V5Si3 (I4/mcm): theory against experiment

### Formation energy
| source | value | notes |
|---|---|---|
| HSE06 | -0.667 eV/atom | calculated |
| r2SCAN | -0.621 eV/atom | calculated |
| optB86b-vdW | -0.573 eV/atom | calculated |
| HSEsol | -0.708 eV/atom | calculated |
| AM05 | -0.676 eV/atom | calculated |
| PBEsol | -0.642 eV/atom | calculated |
| HSE06+D3 | -0.765 eV/atom | calculated |
| vdW-DF3-opt2 | -0.573 eV/atom | calculated |
| PET-OMATPES (a learned potential that was trained on r2SCAN), at its own relaxed structure and not DFT's | -0.62 eV/atom | calculated |
| PBE | -0.587 eV/atom | calculated |
| r2SCAN-L | -0.542 eV/atom | calculated |
| SCAN | -0.594 eV/atom | calculated |
| LDA | -0.632 eV/atom | calculated |
| BEEF-vdW, with its ensemble's spread | -0.579 eV/atom | calculated |
| experiment | -110.5 kcal/mol, or -0.599 eV/atom | formation enthalpy, 298 K |
| experiment | -472 kJ/mol, or -0.612 eV per atom | formation enthalpy |
| experiment | -94 kcal/mol, or -0.51 eV/atom | formation enthalpy, 298 K |

### Lattice constant a
| source | value | notes |
|---|---|---|
| MS2 | 9.344 Å | calculated |
| r2SCAN+rVV10 | 9.335 Å | calculated |
| B3LYP | 9.388 Å | calculated |
| PBE | 9.396 Å | calculated |
| PBEsol | 9.309 Å | calculated |
| RPBE | 9.454 Å | calculated |
| LDA | 9.236 Å | calculated |
| vdW-DF3-opt2 | 9.354 Å | calculated |
| OFR2 | 9.323 Å | calculated |
| HSEsol | 9.242 Å | calculated |
| r2SCAN | 9.351 Å | calculated |
| vdW-DF2 | 9.531 Å | calculated |
| HSE06 | 9.302 Å | calculated |
| PBE0 | 9.291 Å | calculated |
| experiment | 9.41 Å | W5Si3 type |
| experiment | 9.428 Å | tetragonal |

### Shear modulus
| source | value | notes |
|---|---|---|
| r2SCAN | 130 GPa | calculated |
| PBEsol | 130 GPa | calculated |
| experiment | 101 GPa | - |

### Lattice constant c
| source | value | notes |
|---|---|---|
| PBEsol | 4.678 Å | calculated |
| SCAN | 4.702 Å | calculated |
| vdW-DF3-opt2 | 4.701 Å | calculated |
| optB88-vdW | 4.729 Å | calculated |
| vdW-DF2 | 4.807 Å | calculated |
| HSE06 | 4.67 Å | calculated |
| LDA | 4.635 Å | calculated |
| HSEsol | 4.639 Å | calculated |
| PBE | 4.729 Å | calculated |
| AM05 | 4.669 Å | calculated |
| PBE0 | 4.671 Å | calculated |
| optB86b-vdW | 4.705 Å | calculated |
| r2SCAN | 4.697 Å | calculated |
| BLYP | 4.796 Å | calculated |
| experiment | 4.756 Å | tetragonal, W5Si3 type, high-temperature phase |
| experiment | 4.747 Å | W5Si3 type |
| experiment | 4.755 Å | tetragonal |
| experiment | 4.757 Å | - |

### Volume
| source | value | notes |
|---|---|---|
| PBEsol | 12.67 Å³/atom | calculated |
| r2SCANh | 12.69 Å³/atom | calculated |
| HSE06 | 12.63 Å³/atom | calculated |
| rev-vdW-DF2 | 12.89 Å³/atom | calculated |
| rVV10 | 13.13 Å³/atom | calculated |
| PBE | 13.05 Å³/atom | calculated |
| PBE0 | 12.6 Å³/atom | calculated |
| r2SCAN | 12.83 Å³/atom | calculated |
| LDA | 12.36 Å³/atom | calculated |
| r2SCAN-L | 12.88 Å³/atom | calculated |
| PBE+D3 | 12.53 Å³/atom | calculated |
| PET-OMAD-S (machine-learned potential) | 12.67 Å³/atom | calculated |
| optB86b-vdW | 12.88 Å³/atom | calculated |
| BEEF-vdW | 13.02 Å³/atom | calculated |
| experiment | 13.21 Å³/atom | diffraction |

### Plasma energy
| source | value | notes |
|---|---|---|
| r2SCAN | 2.14 eV | calculated |
| r2SCAN, from the Fermi surface | 1.99 eV | calculated |
| experiment | 2.9 eV | Drude fit to optical constants |